Calculated properties

r²SCAN gives rhombohedral CrVSe3 (R-3) a saturation magnetization of 0.58 T and a spin polarization at the Fermi level of 98 %. r²SCAN+rVV10 gives GaSiSb (Pm) a theoretical density of 4.74 g/cc, an energy above the lowest-energy combination of other phases of 42 meV per atom, a cohesive energy Ec of 3.64 eV/atom and a DOS at EF of 0.02 per eV per atom. r²SCAN+D3(BJ) predicts that monoclinic BiSeI (bismuth selenoiodide) (P21/m) has a V/N of 36.0 Å^3/atom. When BiSeI (Pnma) is measured, the volume is 32.34 Å³/atom (293 K, diffraction). G0W0@r²SCAN (with r²SCAN's spin-orbit coupling added) gives ZnTa2O6 (P42/mnm) a calculated Eg^dir (G0W0+SOC) of 4.77 eV and a calculated Eg,dir − Eg (G0W0+SOC) of 0.00 eV. HSE gives monoclinic NiPt2 (Pm) a calculated band gap of 0.00 eV. r²SCAN+U predicts that trigonal NaMnCrF6 (P321) has a magnetic moment per atom of 0.67 μB/atom. Experimentally, NaMnCrF6 (phase not stated) has a saturation moment per atom of 0.67 μB (4.2 K). GGA-PBEsol predicts that tetragonal RuRhPt4Al6 (I4/mmm) has a lowest zone-center optical phonon frequency (negative if imaginary) of 56.05 cm⁻¹. r²SCAN gives Na3Li3HgCl8 (R-3m) a principal component of the electric field gradient at the sodium site of -0.23 ×10²¹ V/m², an EFG asymmetry parameter η at the Na site of 0.96, an unsigned quadrupole coupling constant (QCC) of Na of 0.572 MHz and a maximum sodium nuclear quadrupole resonance (NQR) frequency of 0.327 MHz. r²SCAN predicts that a (010)-oriented orthorhombic Ba5Nb2O10 surface (Cmc21) (terminated by O over 2 Ba and O, from the bulk band edges) has a conduction band minimum below the vacuum level of 0.50 eV. r²SCAN predicts that monoclinic TlBiP2S6 (P21) (temperature: 300 K) has a median mean free path of heat carriers of 19 nm, a median speed of heat-carrying phonons of 1.3 km s⁻¹ and a median τph (heat carriers) of 12 ps. r²SCAN gives rhombohedral Ba2Pt6SiP (R-3m) a single-crystal elastic constant C11 of 193 GPa, a single-crystal elastic constant C12 of 103 GPa, a single-crystal elastic constant C13 of 103 GPa, a single-crystal elastic constant C33 of 179 GPa, a single-crystal elastic constant C44 of 31.0 GPa and a single-crystal elastic constant C14 of -7.1 GPa. r²SCAN predicts that PdAuSn4 (P4/mmm) has an ε1 at 633 nm of -21 and a dielectric loss factor ε″ at 633 nm wavelength of 18. GGA-PBEsol predicts that cubic N2H8AtCl (F-43m) (at 3 GPa) has a lowest zone-center optical phonon frequency (negative if imaginary) of 94.93 cm⁻¹, a mean electronic dielectric constant ε∞ of 3.641, a n_avg (long-wavelength limit, mean over directions) of 1.908 and a refractive index difference ne − no of 0.000. r²SCAN predicts that orthorhombic CaLa6Zn5 (Cmmm) has an electronic density of states at the Fermi level N(EF) of 0.85 per eV per atom. r²SCAN gives rhombohedral SrNi4As2 (R-3m) a reflectivity for light of wavelength 450 nm of 46 %, a reflectivity for light of wavelength 550 nm of 47 %, a reflectivity for light of wavelength 633 nm of 56 % and a reflectivity for light of wavelength 650 nm of 57 %. GGA-PBEsol predicts that rhombohedral CaPdLiZn (R3m) has a lowest zone-center optical phonon frequency (negative if imaginary) of 81.70 cm⁻¹, a phonon-limited basal-plane resistivity at 300 K of 17.74 μΩ-cm, a ρph(300 K) along c of 28.48 μΩ-cm, an electron-phonon coupling strength λ of 0.508 and an electron mean free path at 300 K of 6.338 nm.